r2SCAN and r2SCAN+rVV10 run on orthorhombic Ba3CaSe4 (Cmmm) finished: wavenumber of the highest-lying longitudinal polar phonon = 204 cm⁻¹
r2SCAN run on monoclinic Ca3In2NpN6 (C2/m) finished: E_hull = 24 meV atom⁻¹, energy of cohesion = 4.63 eV atom⁻¹, volumetric mass density = 6.79 g/cc, ΔH_f (incl. SOC) = -0.975 eV atom⁻¹
r2SCAN run on orthorhombic Y3Fe2Ga9 (Immm) finished: maximum sphere-projected spin moment = 2.35 μB
HSE06+SOC run on orthorhombic Ba2ZnAs2 (Ibam) finished: S (undoped, τ ∝ 1/DOS, 600 K) = -732 μV/K, S (undoped, τ ∝ 1/DOS, 900 K) = -426 μV/K
r2SCAN run on Zn2InSbO6 (R3) finished: m_h* (ab plane) = 3.3 m_0, effective hole mass along the crystallographic c axis = 8.5 m_0
r2SCAN run on monoclinic Au8GaGe2 (P2/m) finished: resistivity–mean free path product along the worst axis = 14.7 ×10⁻¹⁶ Ω m²
HSE06 run on rhombohedral TlMn3(CO3)4 (R32) finished: calculated smallest direct gap = 1.10 eV
r2SCAN+rVV10 run on cubic PbTe(110)/rhombohedral BaTiO3(11-20) finished: W_sep = 0.605 J/m^2, shortest interfacial contact distance = 2.41 angstrom, dipole potential step across the interface = 0.521 eV
r2SCAN run on Sc2WRu3 (Cmmm) finished: lightness in the CIE L*a*b* color space = 80, a* = 0.00, color parameter b* = 1, CIELAB chroma C* = 1
PBEsol run on tetragonal Fe5Co2Pt2Ni (P4mm), (1 1 0) facet, 5.7 Å slab finished: E_surf = 2.57 J/m^2
N12 run on trigonal PbGeTeO6 (P312), (11-20) facet, 10.2 Å slab finished: surface ionization energy = 7.09 eV
PET-OMAD-S (machine-learned potential) run on tetragonal copper niobium sulfide (I-42m) finished: volume = 18.1 Å³ per atom; vs measured: Cu3NbS4 (P-43m): volume 20.80 Å³/atom (294 K, diffraction)
PET-OMat-S (machine-learned potential) run on trigonal In6P2AsSb3 (P3m1) finished: wavenumber of the lowest-lying optical phonon at the Brillouin zone centre (negative if imaginary) = 21.54 cm⁻¹
r2SCAN run on orthorhombic RbCuZrS3 (Cmcm) finished: bulk modulus B_0 = 44 GPa
r2SCAN with HSE06 band edges run on orthorhombic ScAlN2 (Pmc21), aluminum-on-nitrogen antisite defect (Al(N)), at (0, 0.18, 0.56), Wyckoff 2a (remark: further charges may be stable) finished: number of unpaired electrons in the +4 charge state = 0.00, number of unpaired electrons in the +3 charge state = 1, number of unpaired electrons in the +2 charge state = 0.00, number of unpaired electrons in the 0 charge state = 0.00, number of unpaired electrons in the -1 charge state = 1, number of unpaired electrons in the -2 charge state = 0.00
rVV10 run on tetradymite-type Sb2SeTe2, at 2 GPa finished: wavenumber of the lowest-lying optical phonon at the Brillouin zone centre (negative if imaginary) = 47.95 cm⁻¹
MS2 run on B2 NiGa (Pm-3m) finished: lattice constant a = 2.870 angstrom; vs measured: a = 2.892 Å (diffraction)
r2SCAN+SOC run on trigonal Pd2In3 (P-3m1), tantalum substitutional on palladium (Ta(Pd)), 1/12 substitution finished: density of states N(E) averaged over approximately E_F ± 0.4 eV = 0.345 states/eV per atom
r2SCAN run on rhombohedral Sr2Pd2Au15 (R-3m) finished: unscreened Drude plasma frequency ħω_p = 5.38 eV, lowest of the three principal unscreened plasma energies = 4.86 eV, quasi-static Q_LSPR (−ε_1/ε_2) at 633 nm = 0.52, solar absorptance α_s (opaque) = 35 %, T_lum (film thickness 10 nm) = 34 %, spectral width of the indefinite-permittivity range = 0.00 eV
r2SCAN with HSE06 band edges run on maricite-type AgMgVO4, nickel substitutional on magnesium (Ni(Mg)), assuming phase equilibrium with the bulk decomposition products finished: formation energy at the VBM for charge state -1 = 3.33 eV, formation energy at the VBM for charge state -2 = 7.22 eV
r2SCAN+rVV10 run on AgMnTe2 (P1) finished: shortest Mn–Te bond length = 2.68 angstrom, shortest Ag–Te bond length = 2.75 angstrom
r2SCAN+SOC run on tetragonal K2PdH4 (I4/mmm), p-type carriers (remark: The holes are so heavy that they may hop rather than move in bands, which the calculation assumes) finished: thermopower S with 1e+18 carriers/cm³ at 600 K = 840 μV/K, thermopower S with 1e+19 carriers/cm³ at 600 K = 642 μV/K, thermopower S with 1e+20 carriers/cm³ at 600 K = 443 μV/K, thermopower S with 1e+21 carriers/cm³ at 600 K = 243 μV/K
PBEsol+DMFT at 600 K with J = 0.53 eV and a fixed double counting, paramagnetic run on orthorhombic MoMn2B4 (Immm), j: 0.53, double counting: fixed, kelvin: 600 finished: DMFT bandgap E_g in the PM phase = 0.0 eV, DMFT mass renormalization = 2.20, Sommerfeld coefficient γ per formula unit from DMFT = 47.3 mJ/(mol K²), largest screened local moment along one axis from paramagnetic DMFT = 1.00 μB, largest unscreened (instantaneous) local moment along one axis within DMFT = 2.03 μB
r2SCAN run on tetragonal Mg2TaCo5B2 (P4/mbm) finished: net magnetization = 0.00 μB/atom